{"compound": "MoTi3C4", "space_group": "No. 166", "method": "r2SCAN+DMFT at 600 K with a fixed double counting", "minimum of the magnetic-ion character at the VBM and at the CBM (DMFT, 0 if gapless or if the gap is set by a wide band) [%]": 0.00}
{"compound": "Zn3BeSe4", "space_group": "No. 6", "system": "+0.8% equibiaxial strain in (010)", "method": "r2SCAN0", "calculated energy gap [eV]": 3.83}
{"compound": "ZrIn2N2", "space_group": "No. 166", "method": "HSE06+D3(BJ)", "electron band mass [m_0]": 0.30}
{"compound": "Sc2WN4", "space_group": "Cm", "method": "r2SCAN", "density [g cm⁻³]": 5.78, "E_coh [eV/atom]": 6.33}
{"compound": "Ga2Rb2P2S9", "space_group": "No. 31", "method": "r2SCAN+rVV10", "electron band mass [m_0]": 1.50}
{"compound": "Ba4CaCu2O9C", "space_group": "No. 38", "method": "r2SCAN", "frequency of the most intense Raman mode [cm^-1]": 697, "% of total integrated Raman intensity in the dominant peak": 23, "scattering efficiency per unit path length and solid angle of the strongest Raman peak [×10⁻⁹ per cm per sr]": 810, "Raman scattering efficiency dS/dΩ summed over all modes [×10⁻⁹ per cm per sr]": 3500, "average high-frequency dielectric constant ε∞": 4.08}
{"compound": "tetragonal tungsten bronze Nb5TbK2O15", "method": "GW (G0W0 from r2SCAN)", "remark": "4f levels left out", "calculated energy gap [eV]": 3.52}
{"compound": "Ag3Ti", "space_group": "No. 194", "system": "+2% equibiaxial strain in (0001)", "method": "HSE06", "calculated energy gap [eV]": 0.00}
{"compound": "Hf2LaF11", "space_group": "No. 72", "method": "r2SCAN", "elastic constant C44 [GPa]": 41.5, "elastic constant C55 [GPa]": 48.5, "elastic constant C66 [GPa]": 61.9}
{"compound": "stetindite (cerium(IV) silicate)", "system": "holes", "method": "HSE06 + spin-orbit coupling", "absolute Seebeck coefficient S(T = 300 K) at doping level N = 1e+18 cm⁻³ [μV K⁻¹]": 744, "absolute Seebeck coefficient S(T = 300 K) at doping level N = 1e+19 cm⁻³ [μV K⁻¹]": 546, "absolute Seebeck coefficient S(T = 300 K) at doping level N = 1e+20 cm⁻³ [μV K⁻¹]": 348, "absolute Seebeck coefficient S(T = 300 K) at doping level N = 1e+21 cm⁻³ [μV K⁻¹]": 155}
{"compound": "AlGaIn4P6", "space_group": "No. 8", "method": "r2SCAN", "electron band mass [m_0]": 0.12}
{"compound": "PbPtF6", "space_group": "No. 148", "system": "using the PdPbF6 cell parameters", "method": "PBEsol", "remark": "without LO-TO splitting", "highest phonon wavenumber at q = 0 (without LO–TO splitting) [cm^-1]": 581}
{"compound": "MnCaBaTe3", "space_group": "No. 63", "method": "HSE06", "calculated minimum direct band gap [eV]": 2.18, "calculated E_gap with SO coupling [eV]": 1.84}
{"compound": "AgBiCuO4", "space_group": "Imma", "method": "r2SCAN+U", "occupation n_4d per Ag atom": 9.8, "DOS-weighted average of E − EF over occupied Ag 4d states [eV]": -1.72, "occupation n_6s per Bi atom": 1.1, "DOS-weighted average of E − EF over occupied Bi 6s states [eV]": -9.82, "occupation n_6p per Bi atom": 1.1, "DOS-weighted average of E − EF over occupied Bi 6p states [eV]": -5.00}
{"compound": "ScGa2AlO6", "space_group": "C2/c", "method": "r2SCAN", "elastic constant C11 [GPa]": 278, "elastic constant C12 [GPa]": 106, "elastic constant C13 [GPa]": 127, "elastic constant C22 [GPa]": 295, "elastic constant C23 [GPa]": 137, "elastic constant C33 [GPa]": 361}
{"compound": "Cs2AgF4", "space_group": "Cmce", "measured": "Cs2AgF4 (I4/mmm): volume 21.27 Å³/atom (diffraction)", "method": "vdW-DF3-opt2", "cell volume per atom [Å³ per atom]": 20.9}